## SrGeTeO<sub>6</sub> in P312
DFT-r2SCAN results
volume: 13.5 Å³ per atom
experiment: volume = 13.34 Å³/atom (diffraction)

## KPtPS<sub>4</sub> in I4/mcm
r²SCAN+rVV10 results
field gradient Vzz (K): 1.06 ×10²¹ V/m²
field gradient's asymmetry (K): 0.00
quadrupole coupling size (K): 1.55 MHz
highest NQR line (K): 0.774 MHz
field gradient Vzz (P): -2.00 ×10²¹ V/m²
field gradient's asymmetry (P): 0.00

## AgBiF<sub>4</sub> in Pmn2<sub>1</sub>
PET-MAD-S 1.6 (machine-learned potential) results
formation energy: -2.15 eV per atom

## Hf(S<sub>1−x</sub>Se<sub>x</sub>)<sub>2</sub> (x = 0.3705) in P-3m1, configurationally random alloy
DFT-HSE06 results
calculated band gap with spin-orbit coupling: 1.52 eV
least direct gap at the points calculated: 2.56 eV
calculated gap bowing: 0.21 eV

## Nb2Ta2Co6AgIr in R3m, 1 + 1 superlattice
DFT-HSE06 results
volume: 13.6 Å³ per atom

## Gd<sub>4</sub>NiHf<sub>2</sub>O<sub>12</sub> in P1
DFT-r2SCAN results
remark: the magnetic order is undecided
magnetic moment: 0.11 μB per atom

## spinel Lu<sub>2</sub>MnSe<sub>4</sub>
r²SCAN+rVV10 results
highest phonon frequency: 239 cm-1
highest longitudinal phonon frequency at gamma: 238 cm-1
mean phonon frequency: 134 cm-1
Debye temperature of the mean phonon frequency: 257 K
widest phonon gap: 27 cm-1
zero point energy: 24.9 meV/atom

## ABW-type LiZnPO<sub>4</sub>·H<sub>2</sub>O
DFT-r2SCAN results
electron Frohlich coupling: 2.49
electron polaron binding: 169 meV
electron polaron mass: 0.88 m_e
hole Frohlich coupling: 9.92
mean longitudinal polar phonon: 66 meV

## Y<sub>4</sub>In<sub>3</sub>Te<sub>8</sub> in C2/m
r²SCAN+rVV10 results
plasma frequency: 1.77 eV
rms Fermi velocity: 2.82 ×10⁵ m/s
resistivity times mean free path: 48.7 ×10⁻¹⁶ Ω m²
lowest plasma frequency: 1.01 eV
highest plasma frequency: 2.07 eV
resistivity times mean free path along best axis: 36.8 ×10⁻¹⁶ Ω m²

## LuOF(201) slab in P4/nmm
DFT-r2SCAN results
surface energy: 1.00 J/m²

## Fr<sub>2</sub>AcAgCl<sub>6</sub> in Fm-3m
r²SCAN+rVV10 results
energy above hull: 40 meV/atom
density: 4.86 g/cm³
formation energy with spin-orbit coupling: -2.200 eV/atom

## MnAlSi in P4/nmm
DFT-r2SCAN results
volume: 11.9 Å³ per atom